DFT results

cubic perovskite KCoF₃ | BEEF-vdW | μ_spin(Co) 2.55 μB [experimental value: ordered moment 3.33 μB (powder, for Co, neutron diffraction)]
CoNb2O6 (space group Pbcn) | r2SCAN0 | μ_spin(Co) 2.66 μB